Computed values

## HfTiNbN3 [I4mm]
PBEsol results
min. optical phonon freq. at Γ (imag. as negative): 131.9 1/cm

## RuAg [R3̄m]
r²SCAN results
min. optical phonon freq. at Γ (imag. as negative): 100.9 1/cm

## InGaAlP₃ [Imm2], +2% biaxial strain in the (001) plane
PBE results
min. optical phonon freq. at Γ (imag. as negative): 76.50 1/cm

## ordered Ga₀.₅Al₀.₅N [P4/mmm], at 5 GPa
PBEsol results
min. optical phonon freq. at Γ (imag. as negative): 230.2 1/cm
direction-averaged lattice contribution to the thermal conductivity at 300 K: 32.06 W m⁻¹ K⁻¹
300 K lattice thermal conductivity (LTC) transverse to the c axis: 34.05 W m⁻¹ K⁻¹
c-axis phonon thermal conductivity κ_ph at T = 300 K: 28.08 W m⁻¹ K⁻¹
mean phonon thermal conductivity κ_ph at 300 K, excluding phonon-isotope scattering: 32.29 W m⁻¹ K⁻¹

## CdCl₂ [R3̄m]
PBE+D3(BJ) results
min. optical phonon freq. at Γ (imag. as negative): 125.1 1/cm
direction-averaged lattice contribution to the thermal conductivity at 300 K: 2.237 W m⁻¹ K⁻¹
300 K lattice thermal conductivity (LTC) transverse to the c axis: 2.972 W m⁻¹ K⁻¹
mean phonon thermal conductivity κ_ph at 300 K, excluding phonon-isotope scattering: 2.251 W m⁻¹ K⁻¹

## MgCdSn2O6 [R3]
PBE results
min. optical phonon freq. at Γ (imag. as negative): 111.0 1/cm
average high-frequency dielectric constant: 4.420
directionally averaged long-wavelength refractive index: 2.102

## wurtzite CuH, +2% biaxial strain in the (10-10) plane
LDA results
min. optical phonon freq. at Γ (imag. as negative): 86.89 1/cm

## Fe₃CoB₄ [Pm]
PET-OMat-S (machine-learned potential) results
min. optical phonon freq. at Γ (imag. as negative): 195.7 1/cm

## TiSiO₄ [Cmmm]
rigid-ion Morse (force field) results
min. optical phonon freq. at Γ (imag. as negative): 38.64 1/cm

## C15 ZrMo₂
EAM (force field) results
min. optical phonon freq. at Γ (imag. as negative): 124.5 1/cm

## B3 ZnO, +2.4% biaxial strain in the (001) plane, other dimensions held
Tersoff (force field) results
min. optical phonon freq. at Γ (imag. as negative): 557.2 1/cm

## ilmenite CdSnO3 [R-3]
PBEsol results
min. optical phonon freq. at Γ (imag. as negative): 104.1 1/cm
direction-averaged lattice contribution to the thermal conductivity at 300 K: 7.462 W m⁻¹ K⁻¹
300 K lattice thermal conductivity (LTC) transverse to the c axis: 8.233 W m⁻¹ K⁻¹
c-axis phonon thermal conductivity κ_ph at T = 300 K: 5.919 W m⁻¹ K⁻¹
mean phonon thermal conductivity κ_ph at 300 K, excluding phonon-isotope scattering: 7.561 W m⁻¹ K⁻¹

## B₂AlN₃ [Imm2]
PBEsol results
min. optical phonon freq. at Γ (imag. as negative): 349.4 1/cm
direction-averaged lattice contribution to the thermal conductivity at 300 K: 153.7 W m⁻¹ K⁻¹
mean phonon thermal conductivity κ_ph at 300 K, excluding phonon-isotope scattering: 163.1 W m⁻¹ K⁻¹

## AlBP2 [R3m], -0.8% uniaxial strain along [0001]
PET-MAD-S 1.6 (machine-learned potential) results
min. optical phonon freq. at Γ (imag. as negative): 141.4 1/cm

## YTaO₄ [I4̄m2]
PBEsol results
min. optical phonon freq. at Γ (imag. as negative): 12.55 1/cm

## fluorite-type LaH2 [Fm-3m], +1% biaxial strain in the (001) plane, other dimensions held
PBEsol results
min. optical phonon freq. at Γ (imag. as negative): 815.5 1/cm
300 K lattice-scattering resistivity in the basal plane: 17.11 uOhm cm
phonon-limited resistivity along the c axis at 300 K: 16.61 uOhm cm
λ_e-ph: 0.198
electron MFP at 300 K: 10.26 nm
experiment: unstrained LaH2 (Fm-3m): resistivity = 30 μΩ cm (295 K)